DFT results

crystal	symmetry	system	method	remark	result	observed
tetragonal LaPt<sub>2</sub>GaAl	P4/nmm, no. 129	-	r2SCAN	-	absolute value of eQV_zz/h at the gallium nucleus 8.25 MHz; highest pure quadrupole resonance frequency of gallium 4.13 MHz; electric field gradient V<sub>zz</sub> at Al -1.08 ×10²¹ V/m²; Al-site field-gradient asymmetry parameter 0.00; absolute value of eQV_zz/h at the aluminum nucleus 3.82 MHz; highest pure quadrupole resonance frequency of aluminum 1.15 MHz	-
orthorhombic RbGdZnTe<sub>3</sub>	Cmcm, no. 63	-	r²SCAN+rVV10	-	formation energy relative to the convex hull 0.0 meV per atom; cohesion energy 3.65 eV/atom; mass per unit volume 5.60 g/cm³; formation energy E<sub>f</sub> calculated with spin–orbit coupling (SOC) -1.262 eV/atom	-
wurtzite BeTe	-	-	r2SCAN	-	static ε<sub>r</sub> 8.0	-
cubic CsCdCl<sub>3</sub>	Pm-3m, no. 221	biaxial ε<sub>∥</sub> = +4.5%, (001) plane	r2SCAN	without LO-TO splitting	ω<sub>max</sub>(Γ) 270 1/cm	-
tetragonal Sc<sub>2</sub>AgIn	P4/mmm, no. 123	-	r2SCAN	-	scandium 3d occupation number per atom 1.8; centroid of the occupied Sc 3d PDOS (E<sub>F</sub> = 0) -1.71 eV; silver 4d occupation number per atom 9.7; centroid of the occupied Ag 4d PDOS (E<sub>F</sub> = 0) -5.14 eV; indium 5s occupation number per atom 1.3; centroid of the occupied In 5s PDOS (E<sub>F</sub> = 0) -6.04 eV	-
Z phase (CrNbN)	-	-	r2SCAN	-	volume 11.3 Å^3/atom	volume 11.36 Å³/atom (diffraction)
monoclinic AgCr<sub>3</sub>O<sub>8</sub>	C2/m, no. 12	for T = 600 K	r²SCAN+U	-	lattice thermal conductivity κ<sub>L</sub> in the a direction 1.5 W/m·K; κ<sub>lat</sub> (b axis) 2.1 W/m·K; κ<sub>L</sub> along c 0.90 W/m·K	-
BiScTeO6	P-31c	at 600 K	r2SCAN	-	a-axis κ<sub>ph</sub> within one 100 nm crystallite 1.9 W/m·K; lattice contribution to the thermal conductivity along b within one grain of size 100 nm 1.9 W/m·K; grain-interior phonon thermal conductivity parallel to c at 100 nm grain size 1.7 W/m·K	-
CuGa<sub>0.233</sub>Rh<sub>0.767</sub>O<sub>2</sub>	R-3m, no. 166	configurationally random alloy	HSE06	-	theoretical band gap in the presence of spin-orbit coupling 2.56 eV; theoretical band-gap bowing 1.45 eV	-
hexagonal CsNiI<sub>3</sub>	P6<sub>3</sub>/mmc, no. 194	(10-10) slab, 6.8-Å-thick slab	HSEsol	not the ground state	theoretical energy band gap 2.45 eV	bulk CsNiI3 (P63/mmc): optical gap 1.47 eV (powder, diffuse reflectance)
monoclinic NaLi<sub>4</sub>TaO<sub>5</sub>	C2/m, no. 12	-	r²SCAN + SOC	-	spin splitting ΔE<sub>VB</sub> 0.00 meV; valence-band linear Rashba/Dresselhaus spin-splitting coefficient 0.00 eV Å; Δ<sub>SO</sub> (conduction band) 0.23 eV; conduction-electron spin splitting 0.00 meV; spin-splitting parameter α of the conduction band 0.00 eV Å	-
tetragonal La<sub>2</sub>Y<sub>2</sub>CBi<sub>2</sub>	I4/mmm, no. 139	-	r²SCAN+rVV10	-	interband ε<sub>2</sub> averaged over 800–2500 nm 15	-
Bi3Sb2I5F10	P-1	-	r²SCAN+D4	-	mass per unit volume 6.21 g/cm³; formation energy with respect to competing phases 44 meV per atom	-
AlN	Fm-3m	-3% uniaxial strain along [110], other dimensions held	r2SCAN	-	directional harmonic mean hole mass ⟨1/m<sub>h</sub>*⟩⁻¹ 0.613 m0; strain energy per atom 16.81 meV per atom; uniaxial stress (tension positive) -22.16 GPa	-
orthorhombic Ba<sub>6</sub>AuZn<sub>5</sub>	Cmmm, no. 65	-	r2SCAN	-	bare Drude plasma energy 3.89 eV; minimum Drude plasma frequency over polarization directions 3.74 eV; energy of the lowest plasmon mode 3.43 eV; spectral width of the transmission window above the plasmon 0.00 eV; −Re(ε)/Im(ε) at a wavelength of 633 nm 0.17; solar absorptivity of the opaque material 37 %	-
Y2Sc2SnSiO	P4/nmm	-	r2SCAN	-	ΔE<sub>f</sub> -1.54 eV/atom	-